Computed values

Measurements on PbSe (Fm-3m) find a Poisson's ratio of 0.28, a longitudinal speed of sound of 3220 m/s (NaCl type), a transverse speed of sound of 1750 m/s (300 K, ultrasonic pulse-echo) and a Debye temperature of 138 K (cubic, single crystal). Within GGA-PBEsol, clausthalite (lead monoselenide) is found to have a Poisson's ratio (Voigt–Reuss–Hill average) of 0.263, a longitudinal sound velocity vl (polycrystalline) of 3.361 km/s, a polycrystalline shear wave velocity of 1.906 km/s and a Debye temperature derived from elastic moduli of 207.0 K.
ZnPtF6 in R-3 was studied in HSE06 hybrid DFT, where its calculated bandgap energy equals 4.32 eV.
Within GGA-PBEsol, lithium calcium orthosilicate (Li2CaSiO4) in No. 121 is found to have an E_form of -2.77 eV per atom.
Within r2SCAN meta-GGA, Na3Sm2(BO3)3 in No. 40 (remark: 4f levels left out) is found to have a calculated bandgap energy of 4.60 eV.
Within r2SCAN+rVV10, ordered Na0.5Li1.5ZnI4 in No. 166 is found to have a density of 4.49 g cm⁻³, an E_hull (compound itself excluded from the hull) of 29 meV atom⁻¹ and a crystal binding energy relative to isolated atoms of 2.55 eV per atom.
Co3Sc2F15 in Pmm2 was studied in r2SCAN+U, where its density equals 3.00 g cm⁻³ and its E_hull (compound itself excluded from the hull) equals 30 meV atom⁻¹.
calcium dicarbide (CaC2) in No. 139 (5 GPa) was studied in HSE06@PBE, where its calculated bandgap energy equals 2.10 eV.
Ca–P in 30 nm of Ga18In18N36 was studied in VASP (PBE+U), where its Et − Ev equals 0.7681 eV, its electron capture barrier ΔEb equals 0.136 eV, its common logarithm of the Shockley–Read–Hall recombination lifetime equals -8.22 s and its internal QE at a drive current density of 1000 A/cm² equals 27.7 %.
Within r2SCAN+rVV10, LiB2C2 in No. 164 is found to have a cell volume per atom of 8.3 Å³ per atom.
Within r2SCAN meta-GGA, BiRhO3 in No. 62 is found to have a cell volume per atom of 12.2 Å³ per atom.
NaZnN in No. 216 was studied in GGA-PBEsol, where its cell volume per atom equals 12.2 Å³ per atom.
Within r2SCAN meta-GGA, ThMg2Si2 in No. 123 is found to have a cell volume per atom of 20.7 Å³ per atom.
Within r2SCAN+rVV10, K2HgSnTe4 in No. 121 is found to have a shear modulus of elasticity of 13 GPa.
NbMoC2 in No. 166 was studied in GGA-PBE, where its shear modulus of elasticity equals 188 GPa and its elastic modulus equals 470 GPa.
Within r2SCAN meta-GGA, the (0 0 1) NbPtSi surface in No. 62 is found to have a specific surface energy of 2.32 J/m^2.
Within GGA-PBE, Cs2Rb2Sn9 in Imm2 is found to have a density of 4.23 g cm⁻³, an E_hull (compound itself excluded from the hull) of -7 meV atom⁻¹ and a crystal binding energy relative to isolated atoms of 2.67 eV per atom.
KTaMoO6 in No. 35 was studied in DFT-LDA, where its density equals 5.87 g cm⁻³.
As measured, Y2O3 (cubic, Ia-3) has a band gap of 5.6 eV. Within GGA-PBEsol, A-type yttrium sesquioxide in No. 164 is found to have a calculated minimum vertical band gap of 4.532 eV.
Within r2SCAN+rVV10, Cs2CdH4 in No. 139 is found to have an E_form of -0.20 eV per atom.
A 2D form of CdSc2Se4 (two monolayers stacked with a 180° twist, selenium above scandium) was studied in GGA-PBE, where its calculated minimum vertical band gap equals 1.178 eV.
Na8Ni3Ga4 in No. 164 was studied in r2SCAN+rVV10, where its solar absorptivity of a planar surface equals 24 %, its quasi-static Q_LSPR (−ε1/ε2) at 555 nm equals 1.76, its reflectance R at λ = 555 nm equals 70 %, its visible light transmission (VLT) at 10 nm film thickness equals 65 %, its polarization contrast in reflectance at 555 nm equals 1 points and its ωp,mid/ωp,max (principal values) equals 1.
Cs2Bi2GeTe5 in R3m was studied in r2SCAN meta-GGA, where its ε∞ equals 12.61.
Within r2SCAN+rVV10, EuHgPb in No. 186 is found to have a bulk modulus of 47 GPa.
In experiments on LaAuGe (P63mc), the volume is 23.45 Å³/atom (diffraction). LaAuGe in P63mc was studied in PET-OMAD-S (machine-learned potential), where its cell volume per atom equals 23.1 Å³ per atom.